Computed values

Cd3Y2La [P-3m1]
functional: DFT (LDA)
theoretical energy band gap: 0.00 eV

CdSr4S5 [I4/m]
functional: hybrid DFT (HSE06)
theoretical energy band gap: 3.17 eV

ScGeSe3 [Cmc21]
functional: hybrid DFT (HSE06)
theoretical energy band gap: 0.00 eV

Al8W3(100) surface [C2/m], 4.5 Å thick
functional: HSE03
theoretical energy band gap: 0.00 eV

ErFe2Ge2 [I4/mmm]
functional: DFT (r2SCAN)
remark: 4f levels left out
theoretical energy band gap: 0.00 eV
experimental value: band gap = 0 eV (metallic, no gap)

Bi2Pb2O7 [Ima2]
functional: hybrid DFT (HSE06)
theoretical energy band gap: 1.51 eV

SnCu2S3 [Imm2], +2% biaxial strain parallel to (001)
functional: r2SCAN-L
theoretical energy band gap: 0.00 eV

Al6Ir2CoTi3 [Cmmm]
functional: vdW-DF
theoretical energy band gap: 0.00 eV

In2Cu3NiHf2 [P3m1]
functional: DFT (r2SCAN)
theoretical energy band gap: 0.00 eV

Al5Pt3Y2 [Cmc21]
functional: DFT (r2SCAN)
theoretical energy band gap: 0.00 eV

Cu2GeS3 [P31m]
functional: vdW-DF
theoretical energy band gap: 0.00 eV
experimental value: Cu2GeS3 (Cc): band gap = 1.65 eV (powder, 295 K, quantum-efficiency edge)

Au4Sc2Mg2B [I4/mmm]
functional: DFT (LDA)
theoretical energy band gap: 0.00 eV

Cu2SrS2 [I41/amd]
functional: DFT (r2SCAN)
theoretical energy band gap: 2.09 eV

Co3Cs4F10 [P-1]
functional: r2SCAN+U
theoretical energy band gap: 3.63 eV

LaCoN3 [P21/c]
functional: DFT (r2SCAN)
theoretical energy band gap: 0.00 eV

Nb4Ta3Zr [P4/mmm]
functional: DFT (r2SCAN)
theoretical energy band gap: 0.00 eV